Boltzmann equation in PET-MAD, on a structure that the potential relaxed and DFT didn't gives RaCd2Sb2 [Pnma, No. 62] (temperature: 300) a κC/(κP + κC) at room temperature (phonon BTE, ML potential) of 16.04 %, a four-phonon scattering fraction for heat-carrying phonons at room temperature (BTE, MLIP) of 13.7 %, a MFP below which phonons contribute 50% of κ_lat at room temperature (ML potential, BTE) of 13.4 nm, a BTE-calculated a-axis lattice thermal conductivity κL at room temperature using a machine learning potential (MLP) of 0.54 W m⁻¹ K⁻¹, a lattice contribution to the thermal conductivity along b at room temperature (Boltzmann transport, ML interatomic potential) of 0.84 W m⁻¹ K⁻¹ and a c-axis lattice thermal conductivity at room temperature from the Boltzmann transport equation with a machine-learned potential of 0.53 W m⁻¹ K⁻¹.

Boltzmann equation in PET-MAD, on a structure that the potential relaxed and DFT didn't gives MgZnSe2 [P-4m2] (temperature: 300) a κC/(κP + κC) at room temperature (phonon BTE, ML potential) of 0.28 %, a four-phonon scattering fraction for heat-carrying phonons at room temperature (BTE, MLIP) of 15.5 %, a MFP below which phonons contribute 50% of κ_lat at room temperature (ML potential, BTE) of 118.5 nm, a BTE-calculated a-axis lattice thermal conductivity κL at room temperature using a machine learning potential (MLP) of 17.99 W m⁻¹ K⁻¹, a lattice contribution to the thermal conductivity along b at room temperature (Boltzmann transport, ML interatomic potential) of 17.99 W m⁻¹ K⁻¹ and a c-axis lattice thermal conductivity at room temperature from the Boltzmann transport equation with a machine-learned potential of 15.87 W m⁻¹ K⁻¹.

Boltzmann equation in PET-MAD, on a structure that the potential relaxed and DFT didn't predicts that chalcopyrite ZnSiAs2 (temperature: 300) has a κC/(κP + κC) at room temperature (phonon BTE, ML potential) of 0.72 %, a four-phonon scattering fraction for heat-carrying phonons at room temperature (BTE, MLIP) of 9.6 %, a MFP below which phonons contribute 50% of κ_lat at room temperature (ML potential, BTE) of 238.1 nm, a BTE-calculated a-axis lattice thermal conductivity κL at room temperature using a machine learning potential (MLP) of 25.40 W m⁻¹ K⁻¹, a lattice contribution to the thermal conductivity along b at room temperature (Boltzmann transport, ML interatomic potential) of 25.40 W m⁻¹ K⁻¹ and a c-axis lattice thermal conductivity at room temperature from the Boltzmann transport equation with a machine-learned potential of 22.95 W m⁻¹ K⁻¹. Experimentally, it has a thermal conductivity of 0.14 W/(cm K) (300 K) and a thermal conductivity of 14 W/(m K) (300 K).

Boltzmann equation in PET-MAD, on a structure that the potential relaxed and DFT didn't predicts that ordered In0.25Ga0.75N [P63mc, No. 186] (temperature: 300) has a κC/(κP + κC) at room temperature (phonon BTE, ML potential) of 0.00 %, a four-phonon scattering fraction for heat-carrying phonons at room temperature (BTE, MLIP) of 5.0 %, a MFP below which phonons contribute 50% of κ_lat at room temperature (ML potential, BTE) of 437.2 nm, a BTE-calculated a-axis lattice thermal conductivity κL at room temperature using a machine learning potential (MLP) of 75.05 W m⁻¹ K⁻¹, a lattice contribution to the thermal conductivity along b at room temperature (Boltzmann transport, ML interatomic potential) of 75.05 W m⁻¹ K⁻¹ and a c-axis lattice thermal conductivity at room temperature from the Boltzmann transport equation with a machine-learned potential of 86.65 W m⁻¹ K⁻¹. When In0.25Ga0.75N (alloy, P63mc) is measured, the thermal conductivity is 2.8 W/(m K) (film, 608 nm, 295 K, time-domain thermoreflectance).

Boltzmann equation in PET-OMAD, on a structure that the potential relaxed and DFT didn't gives MgZr2Ge2B2O12 [R-3, No. 148] (temperature: 300) a κC/(κP + κC) at room temperature (phonon BTE, ML potential) of 5.94 %, a four-phonon scattering fraction for heat-carrying phonons at room temperature (BTE, MLIP) of 3.1 %, a MFP below which phonons contribute 50% of κ_lat at room temperature (ML potential, BTE) of 28.6 nm, a BTE-calculated a-axis lattice thermal conductivity κL at room temperature using a machine learning potential (MLP) of 9.03 W m⁻¹ K⁻¹, a lattice contribution to the thermal conductivity along b at room temperature (Boltzmann transport, ML interatomic potential) of 9.03 W m⁻¹ K⁻¹ and a c-axis lattice thermal conductivity at room temperature from the Boltzmann transport equation with a machine-learned potential of 4.10 W m⁻¹ K⁻¹.

Boltzmann equation in PET-MAD, on a structure that the potential relaxed and DFT didn't predicts that YScO3 [Pnma, No. 62] (temperature: 300) has a κC/(κP + κC) at room temperature (phonon BTE, ML potential) of 12.24 %, a four-phonon scattering fraction for heat-carrying phonons at room temperature (BTE, MLIP) of 6.4 %, a MFP below which phonons contribute 50% of κ_lat at room temperature (ML potential, BTE) of 23.5 nm, a BTE-calculated a-axis lattice thermal conductivity κL at room temperature using a machine learning potential (MLP) of 3.76 W m⁻¹ K⁻¹, a lattice contribution to the thermal conductivity along b at room temperature (Boltzmann transport, ML interatomic potential) of 4.73 W m⁻¹ K⁻¹ and a c-axis lattice thermal conductivity at room temperature from the Boltzmann transport equation with a machine-learned potential of 5.18 W m⁻¹ K⁻¹. In experiments on YScO3 (cubic sesquioxide, Ia-3), the thermal conductivity is 4.1 W/(m K) (single crystal, undoped).

Boltzmann equation in PET-MAD, on a structure that the potential relaxed and DFT didn't predicts that Te2O5 [P21, No. 4] (temperature: 300) has a κC/(κP + κC) at room temperature (phonon BTE, ML potential) of 3.30 %, a four-phonon scattering fraction for heat-carrying phonons at room temperature (BTE, MLIP) of 10.0 %, a MFP below which phonons contribute 50% of κ_lat at room temperature (ML potential, BTE) of 40.8 nm, a BTE-calculated a-axis lattice thermal conductivity κL at room temperature using a machine learning potential (MLP) of 6.49 W m⁻¹ K⁻¹, a lattice contribution to the thermal conductivity along b at room temperature (Boltzmann transport, ML interatomic potential) of 8.46 W m⁻¹ K⁻¹ and a c-axis lattice thermal conductivity at room temperature from the Boltzmann transport equation with a machine-learned potential of 2.89 W m⁻¹ K⁻¹.

Boltzmann equation in PET-MAD, on a structure that the potential relaxed and DFT didn't predicts that NaGaGeSi2As2 [R3m, No. 160] (temperature: 300) has a κC/(κP + κC) at room temperature (phonon BTE, ML potential) of 1.46 %, a four-phonon scattering fraction for heat-carrying phonons at room temperature (BTE, MLIP) of 12.7 %, a MFP below which phonons contribute 50% of κ_lat at room temperature (ML potential, BTE) of 31.5 nm, a BTE-calculated a-axis lattice thermal conductivity κL at room temperature using a machine learning potential (MLP) of 10.87 W m⁻¹ K⁻¹, a lattice contribution to the thermal conductivity along b at room temperature (Boltzmann transport, ML interatomic potential) of 10.87 W m⁻¹ K⁻¹ and a c-axis lattice thermal conductivity at room temperature from the Boltzmann transport equation with a machine-learned potential of 1.66 W m⁻¹ K⁻¹.

Boltzmann equation in PET-OMat, on a structure that the potential relaxed and DFT didn't gives Y2Cu2O5 [Pnma, No. 62] (temperature: 300) a κC/(κP + κC) at room temperature (phonon BTE, ML potential) of 14.34 %, a four-phonon scattering fraction for heat-carrying phonons at room temperature (BTE, MLIP) of 6.8 %, a MFP below which phonons contribute 50% of κ_lat at room temperature (ML potential, BTE) of 43.2 nm, a BTE-calculated a-axis lattice thermal conductivity κL at room temperature using a machine learning potential (MLP) of 3.03 W m⁻¹ K⁻¹, a lattice contribution to the thermal conductivity along b at room temperature (Boltzmann transport, ML interatomic potential) of 3.56 W m⁻¹ K⁻¹ and a c-axis lattice thermal conductivity at room temperature from the Boltzmann transport equation with a machine-learned potential of 3.03 W m⁻¹ K⁻¹.